Simulation summary

Compound  Space group  Case  Functional  Remark  Result  observed
monoclinic lithium metavanadate  C2/c  -  DD-r2SCANH  -  calculated band gap 5.90 eV  band gap = 3.1 eV (powder, 295 K, diffuse reflectance)
BiNiTe  P213  -  HSE06 hybrid DFT  -  calculated band gap 0.00 eV  -
PbFCl-type EuBrF  P4/nmm  -  r2SCAN meta-GGA  -  site moments (Eu) 6.78 μB  -
BaNiN3  C2/m  holes  HSE06 with spin–orbit coupling  -  Seebeck coefficient at 900 K (doping 1e+18 per cm³) 788 μV/K; Seebeck coefficient at 900 K (doping 1e+19 per cm³) 591 μV/K; Seebeck coefficient at 900 K (doping 1e+20 per cm³) 393 μV/K; Seebeck coefficient at 900 K (doping 1e+21 per cm³) 198 μV/K  -
SiC(111)B (F-43m)/cubic GaN(111)A heterostructure, lattice match 3  -  -  r2SCAN+rVV10  not checked against measurements  valence offset (film less substrate) -0.02 eV; conduction offset (film less substrate) -0.49 eV  the interface of SiC with GaN: valence band offset = 1.02 eV (in size, on 6H-SiC, type-II), conduction band offset = 0.62 eV (in size, on 6H-SiC, type-II)
F6LiMnV  P321  -  r2SCAN+U  -  Curie temperature 6.3 K; mean field temperature 17 K; Curie Weiss temperature -15 K; magnon bandwidth 4.9 meV; spin wave stiffness 6.0 meV Å²; exchange stiffness 0.07 pJ/m  -
Ag2HgS2Se2Si  Fmm2  p-type conduction  r2SCAN with spin–orbit coupling  The undoped crystal's own electrons and holes change the coefficient by 10 μV/K or more up to 10¹⁸ per cm³ at 600 K and up to 10¹⁹ at 900 K, and the second set's often at heavier doping and lower temperature too. Those values, of which some even have their sign reversed, hang on the gap, and on giving electrons and holes the same relaxation time. r2SCAN usually makes a gap too narrow. HSE06 gives these bands a gap of 1.08 eV  Seebeck coefficient at 300 K (doping 1e+18 per cm³) 537 μV/K; Seebeck coefficient at 300 K (doping 1e+19 per cm³) 341 μV/K; Seebeck coefficient at 300 K (doping 1e+20 per cm³) 162 μV/K; Seebeck coefficient at 300 K (doping 1e+21 per cm³) 47 μV/K  -
HfS3Se3Sn2  -  neutral antisite Sn on the Se sublattice (Sn_Se) (next to 2 Hf and 1 Sn) in a sheet, 27-atom simulation cell  HSE06 hybrid DFT  -  calculated widest gap near the Fermi level 0.948 eV; calculated gap between filled and empty levels 0.245 eV  -